[GGA-PBE] In4AlAs2Sb3 (space group R3m): mean atomic volume = 32.4 Å3/atom
[r²SCAN+rVV10] GaPSeS3 (space group P21/c): mean atomic volume = 24.0 Å3/atom
[GGA-PBEsol] gamma-LiBO2: mean atomic volume = 7.2 Å3/atom [lab value: LiBO2 (P21/c): volume = 9.26 Å³/atom (diffraction)]
[r²SCAN] Li2F (space group #164): mean atomic volume = 11.8 Å3/atom
[PBE+D3] KO3Br (space group #160): mean atomic volume = 17.8 Å3/atom [lab value: volume = 16.95 Å³/atom (diffraction)]
[LDA] Ta (space group #229): mean atomic volume = 17.2 Å3/atom [lab value: volume = 18.01 Å³/atom (diffraction)]
[r²SCAN] TiP2 (space group Pnma): mean atomic volume = 14.2 Å3/atom
[GGA-PBE] Cs2AgAuI3Cl3 (space group #38), Amm2 order with 67% unlike pairs: mean atomic volume = 39.1 Å3/atom
[r²SCAN] Pt2CdZnGa2 (space group P4/nmm): mean atomic volume = 18.3 Å3/atom
[PW91] rock-salt MgS (space group #225): mean atomic volume = 17.9 Å3/atom [lab value: volume = 17.61 Å³/atom (diffraction)]
[GGA-PBEsol] HfTaCN (space group P3m1): mean atomic volume = 11.2 Å3/atom
[r²SCAN+rVV10] MgTlAs (space group F-43m): mean atomic volume = 24.5 Å3/atom
[r²SCAN] Cs2Ba2SnTe (space group #11): mean atomic volume = 49.0 Å3/atom
[GGA-PBEsol] ordered ZnS0.5Te0.5 (space group #156), at 0.5 GPa: mean atomic volume = 23.3 Å3/atom
[GGA-PBE] CsReO4 (space group I41/a): mean atomic volume = 23.0 Å3/atom
[r²SCAN+D4] CNSeI (space group #4): mean atomic volume = 27.1 Å3/atom